| Element | First ionization energy (eV) |
|---|---|
| Al | 5.99 |
| Si | 8.15 |
| P | 10.49 |
| S | 10.36 |